SnTeO4 (C2, monoclinic) by r2SCAN+rVV10 → calculated lowest direct bandgap 1.57 eV
Sn8Sb3 (R-3m) by r2SCAN+rVV10 → spectral width of the indefinite-permittivity range 0.00 eV, mean ε2 over 800–2500 nm (interband only, no Drude term) 71
tetragonal strontium hafnium oxide by PBE0 → calculated Eg (direct) 6.637 eV [expt.: SrHfO3 (Pnma): band gap = 6.1 eV (film, spectroscopic ellipsometry)]
Cu6Au (R-3m, rhombohedral) by DFT-r2SCAN → real part of the relative permittivity at 633 nm -12, imaginary permittivity ε″ at 633 nm 7.6
CsPbScI6 (P312, trigonal) by r2SCAN+rVV10 → electron density-of-states effective mass 19 m_0, effective density of states in the conduction band at 300 K 2.1e+21 cm⁻³, splitting between the lowest and second-lowest conduction bands 0.00 eV, valence-band hole effective mass 6.6 m_0, valence band DOS mass 8.4 m_0, Nv at 300 K 6.1e+20 cm⁻³
calcia (P63/mmc, hexagonal), +0.75% biaxial strain parallel to (0001) by HSE06+BSE → EB of the lowest-lying direct exciton 0.674 eV, spectral position of the lowest-energy bright exciton 4.549 eV, refractive index n at 589 nm with electron-hole interaction 2.042 [expt.: unstrained CaO (cubic, Fm-3m): refractive index = 1.838 (at 589 nm, 298 K)]
NaCa2IO6 (P21/c, monoclinic), sodium self-interstitial, atomic chemical potentials pinned by the products of host decomposition by r2SCAN with HSE06 band edges (remark: further charges may be stable) → ΔHf (EF = E_VBM + Eg/2) 1.85 eV
Ge2TeSe (Pm), Te on Ge's site, site 1b at 0.46 0.5 0.47, in the growth that favours it most by r2SCAN+rVV10 with HSE06 band edges (remark: further charges may be stable) → ΔHf (EF = E_VBM + Eg/2) 0.72 eV
bøgvadite (Na2Ba2SrAl4F20) by DFT-r2SCAN → me* at 6° from a 0.54 m_0, electron effective mass along a direction 6° from the reciprocal axis c* 0.58 m_0, electron m* (∥ b) 0.65 m_0
Er5Sb3 (P63/mcm) by r2SCAN+rVV10 → elastic shear modulus 43.4 GPa, elastic modulus 110 GPa, Poisson ratio (ν) 0.26, mass density 9.58 g cm⁻³, bulk modulus 76.8 GPa, elastic anisotropy index Aᵁ 0.12
GaN channel with an a-Ga0.6Nb0.4O1.9 dielectric by r2SCAN with hybrid band edges (remark: a learned potential made the glass) → valence-edge offset (barrier for holes) 1.338 eV
Li2NiSn3O8 (R-3m, rhombohedral) by r2SCAN+U → calculated Eg 2.54 eV
A15 trimolybdenum silicide (Pm-3n, cubic) by SevenNet-0 (machine-learned potential) → lowest optical-branch frequency at the BZ center (negative for an imaginary mode) 135.1 cm^-1
a-Ge–Si–S (32 at.% Ge, 33 at.% Si and 35 at.% S) by r2SCAN+rVV10 (remark: a learned potential made the glass; this method failed its lab check; its conductivities tend to be low) → Allen–Feldman thermal conductivity κAF at 300 K 0.297 W m-1 K-1, Dth at 300 K 0.194 mm²/s
ScRuGe (P-62m) by DFT-r2SCAN → phonon energy at which the cumulative resistivity at 77 K reaches 50% of its total 12 meV
Ni5SnS2 (I4/mmm, tetragonal) by r2SCAN+rVV10 → interband part of Im ε(ω) at a photon energy of 0.5 eV 55, interband part of Im ε(ω) at a photon energy of 0.75 eV 28, interband part of Im ε(ω) at a photon energy of 1 eV 28, interband part of Im ε(ω) at a photon energy of 1.25 eV 40, interband part of Im ε(ω) at a photon energy of 1.5 eV 25, interband part of Im ε(ω) at a photon energy of 2 eV 19